First-principles data

KZn(CO3)F (space group P-6c2) was studied in G₀W₀@r2SCAN, where its minimum direct gap from r²SCAN-based G₀W₀ equals 7.77 eV and its G₀W₀/r²SCAN gap difference E_g(direct) − E_g(fundamental) equals 0.00 eV.
B2 YbZn (space group Pm-3m) was studied in r2SCAN, where its mean atomic volume equals 22.3 Å³/atom. In experiments on YbZn (Pm-3m), the volume is 23.90 Å³/atom (diffraction).
Within r2SCAN, for the best-conducting or the mean polarisation, GaAl (space group P4/mmm) is found to have a lowest plasmon resonance energy (max-conductivity or avg. polarization) of 14.71 eV.
Within PBEsol, Ag (space group #225) is found to have a cell length a of 4.051 Å, a ρ of 10.78 g/cm^3, a ⟨d_NN⟩ of 2.864 Å and an average bond length from Ag to its 12 closest atoms of 2.864 Å. Experiment gives it a = 4.086 Å (298 K) and a density of 10.5 g/cm³ (pure).
Within r2SCANh, BaAl2Sb2O7 (space group #155) is found to have a magnetic moment per atom of 0.00 μB per atom.
U2ReOs2 (space group #63) (nonmagnetic calculation) was studied in r2SCAN, where its bulk modulus equals 240 GPa.
Li4MgCr2H12 (space group #12) was studied in r2SCAN, where its ρ equals 1.65 g/cm^3 and its cohesive energy of the solid equals 2.47 eV per atom.
Within PBEsol, D022 TiAl3 is found to have a bulk resistivity at room temperature of 9.9 μΩ·cm. As measured, TiAl3 (I4/mmm) has a resistivity of 20 μΩ cm (film, approximate value).
MnNiGeSb (space group #156) was studied in r2SCAN+rVV10, where its magnetic moment per atom equals 0.00 μB per atom.
Within LDA, 2H-SiC (space group P63mc) (+2.4% uniaxial strain along [0001], other dimensions held) is found to have an elastic strain energy of 10.10 meV/atom and an axial stress under uniaxial loading (tensile positive) of 13.13 GPa.
Within LDA, cubic pyrochlore Y2Ge2O7 is found to have a magnetic moment per atom of 0.00 μB per atom.
Within r2SCAN, ZrWC2 (space group #62) is found to have a ρ of 10.54 g/cm^3, an energy above the lowest-energy combination of other phases of 86 meV/atom, a cohesive energy of the solid of 7.73 eV per atom and a DOS(E_F) of 0.21 per eV per atom.